Simulation summary

compound  symmetry  system  functional  result  observed
monoclinic WO₂  No. 14  -  vdW-DF3-opt2  unit-cell edge length a 5.582 Å; lattice constant b 4.917 Å; unit cell dimension c 5.679 Å; lattice angle β 120.65 deg  a = 5.575, b = 4.9, c = 5.663 Å (polycrystal, powder X-ray diffraction, on the paper's own axes)
TaWIr3Co3  Amm2  at 5 GPa  r2SCAN meta-GGA  unit-cell edge length a 4.293 Å; lattice constant b 5.375 Å; unit cell dimension c 9.155 Å; mass density 17.58 g/cm3; mean nearest-neighbor separation 2.586 Å; minimum first-shell distance around W 2.559 Å  -